MoDyO4Cl (space group No. 12), N substituting for O, site 8j at 0.2 0.31 0.15 / r²SCAN with HSE06 band edges / zero phonon line (electron capture at charge 0) 2.26 eV / relaxation energy (electron capture at charge 0) 0.80 eV / mean phonon energy (electron capture at charge 0) 70 meV / lower bound on the Huang Rhys factor (electron capture at charge 0) 11.4 / classical barrier to nonradiative capture (electron capture at charge 0) 0.67 eV / emission peak if radiative (electron capture at charge 0) 1.46 eV
Mn3Na4SiO7 (space group No. 143) / r²SCAN+U / formation energy -1.97 eV/atom
columbite-type NiV2O6 (space group Pbcn), at 600 K / r²SCAN+U / lattice thermal conductivity (a) 3.1 W/(m K) / lattice thermal conductivity (b) 2.8 W/(m K) / lattice thermal conductivity (c) 4.3 W/(m K)
AgLi2SbS4 (space group No. 82) / r2SCAN meta-GGA / isochoric specific heat at 298 K 0.479 J/(g K)
Ruddlesden-Popper Sr2HfO4 (space group I4/mmm), Al on Hf's site / r²SCAN with HSE06 band edges (remark: further charges may be stable; The perfect crystal gains by a distortion that a defect or a carrier set off in another calculation, so it is probably unstable at 0 K, and these numbers are for the undistorted form) / zero phonon line (electron capture at charge 0) 4.10 eV / relaxation energy (electron capture at charge 0) 1.45 eV / mean phonon energy (electron capture at charge 0) 52 meV / lower bound on the Huang Rhys factor (electron capture at charge 0) 27.9 / classical barrier to nonradiative capture (electron capture at charge 0) 1.22 eV / emission peak if radiative (electron capture at charge 0) 2.66 eV
ZnCu2Ge5P8 (space group No. 1) / r²SCAN+rVV10 / net magnetic moment 0.00 μB/atom
C26H32N4O8Zn (space group No. 2) / r²SCAN+rVV10 / elastic constant (C45) -2.2 GPa / elastic constant (C46) 5.2 GPa / elastic constant (C56) -2.6 GPa
η-Sn4Au (space group No. 68) / BLYP / formation energy 0.06 eV/atom; vs measured: Sn4Au (η, PtSn4 type, Aea2): formation enthalpy = -39.5 kJ/mol
niobium(IV) fluoride (space group No. 139) / r2SCAN meta-GGA (remark: doubtful: the average over energy may be far from the value at the Fermi level itself, and can even change the other way) / density of states within about 0.2 eV of the Fermi level 0.428 states/eV per atom
CuAu2Sn4 (space group C2/m) / r2SCAN meta-GGA / colour CIELAB (L*) 90 / colour CIELAB (a*) 0.00 / colour CIELAB (b*) 3 / colour CIELAB (C*) 3
dilithium oxide (space group No. 136), S substituting for O, 1 in 8 / AK13 / calculated widest gap near the Fermi level 5.735 eV / calculated gap between filled and empty levels 5.735 eV; vs measured: undoped Li2O (Fm-3m): band gap = 8.0 eV
Ti5Sb3S (space group P63/mcm) / r2SCAN meta-GGA / volume 17.8 Å³/atom
rhombohedral perovskite lanthanum gallium oxide, Zr substituting for La / r²SCAN with HSE06 band edges (remark: further charges may be stable) / unpaired electrons (charge +1) 0.00 / unpaired electrons (charge 0) 1
phosphoryl dibromide fluoride (111) surface (space group No. 62) / r²SCAN+rVV10 / surface energy 0.10 J/m2
Tl3Ti2 (space group No. 43), +3.6% shear strain between [001] and [010] / r2SCAN meta-GGA / mean distance to the nearest neighbour 2.911 Å / shortest distance from Tl to its first shell of neighbours 2.893 Å
GaSb(110) [F-43m]/BeSe(110) [F-43m] / r²SCAN+rVV10 / work of separation 0.168 J/m² / shortest distance across 3.64 Å / interface dipole 0.0511 eV
MgRh2As (space group P4/mmm) / r2SCAN meta-GGA / reflectance (450 nm) 61 % / reflectance (550 nm) 55 % / reflectance (633 nm) 52 % / reflectance (650 nm) 51 %
Ni2Ca3Si7 (space group No. 65) / r2SCAN meta-GGA / resistivity times mean free path along worst axis 33.4 ×10⁻¹⁶ Ω m²
2H delafossite silver aluminium oxide, Ti substituting for Al / r²SCAN with HSE06 band edges (remark: further charges may be stable) / emission width at 300 K (hole capture at charge 0) 0.42 eV
lithium-intercalated graphite (LiC6) / r2SCAN meta-GGA / unscreened plasma energy of free electrons 5.89 eV / least unscreened plasma energy over polarisations 2.79 eV / lowest plasmon 2.82 eV / width of clear window above plasmon 0.15 eV / plasmonic quality −ε1/ε2 at 633 nm 9.6 / sunlight absorbed by an opaque piece 32 %; vs measured: plasma energy = 5.5 eV (in the basal plane, optical reflectance)
Ti2ScBa3O9 (space group No. 164), neutral Ti monovacancy, 30-atom cell, from the pure elements / HSE06 hybrid DFT (remark: doubtful: it includes the strain energy of another functional's geometry) / formation energy 14.37 eV
C4H4FN3O (space group No. 14) / rVV10 / hole mass (harmonic mean over directions) 2.865 m_e
Fe2Ba3O6 (space group No. 139) / HSE06 hybrid DFT / sizes of the largest moments within atomic spheres (Fe) 3.78 μB / sizes of the largest moments within atomic spheres (O) 0.21 μB
NiCuZn2 (space group Fm-3m) / r2SCAN meta-GGA / interband ε2 (0.5 eV) 13 / interband ε2 (0.75 eV) 5.7 / interband ε2 (1 eV) 2.7 / interband ε2 (1.25 eV) 4.0 / interband ε2 (1.5 eV) 7.8 / interband ε2 (2 eV) 6.0
InHfCu2 (space group No. 225) / r2SCAN meta-GGA / electron phonon coupling lambda 0.30 / three lowest branches share of lambda 52 % / superconducting temperature 0.00 K / superconducting temperature anisotropic 0.00 K / Sommerfeld coefficient with phonon enhancement 3.7 mJ/(K² mol of formula units) / states of both spins at Fermi level 0.30 per eV per atom
Gd4Po3S4 (space group No. 12) / r²SCAN+rVV10 shifted to the HSE06 gap / calculated onset above band gap 0.00 eV / onset of direct absorption at 10 per μm 1.81 eV / efficiency of an ideal solar cell 0.5 μm thick by direct absorption 29.4 %
Ti3AlN(100) [Pm-3m]/FeB(210) [Pnma] / r²SCAN+rVV10 / work of separation 4.09 J/m² / shortest distance across 2.15 Å / contact potential -0.841 eV
ZnTiZr (space group No. 107) / PBEsol+DMFT / largest lasting moment of a d shell in the paramagnet 0.206 μB / largest instantaneous moment of a d shell 1.691 μB / mass enhancement of the quasiparticles 1.122
Al3Ir (space group No. 194) / r²SCAN with spin–orbit coupling (remark: The undoped crystal's own electrons and holes change the coefficient by 10 μV/K or more up to 10²¹ per cm³ at 300 K, up to 10²¹ at 600 K and up to 10²¹ at 900 K, and the second set's often at heavier doping and lower temperature too. Those values, of which some even have their sign reversed, hang on the overlap, and on giving electrons and holes the same relaxation time. HSE06 gives these bands no gap) / undoped Seebeck coefficient with scattering by density of states (300 K) -1 μV/K / undoped Seebeck coefficient with scattering by density of states (600 K) 8 μV/K / undoped Seebeck coefficient with scattering by density of states (900 K) 27 μV/K
GdCoAl5 (space group P4/mmm) / r2SCAN meta-GGA / shear modulus 79 GPa / Young's modulus 186 GPa
Ni2AsSe3 (space group No. 164) / r²SCAN+rVV10 / electrons per atom (filled shells, Ni 3d) 8.7 / band centre from the Fermi level (filled shells, Ni 3d) -2.68 eV / electrons per atom (filled shells, As 4s) 1.9 / band centre from the Fermi level (filled shells, As 4s) -10.79 eV / electrons per atom (filled shells, As 4p) 3.3 / band centre from the Fermi level (filled shells, As 4p) -3.27 eV
aluminium nitride (space group No. 136), temperature: 300, grain: 20 / r2SCAN meta-GGA / lattice thermal conductivity along c at 300 K by the Boltzmann equation in r2SCAN 320.70 W/(m K); vs measured: AlN (P63mc): thermal conductivity = 285 W/(m K) (295 K)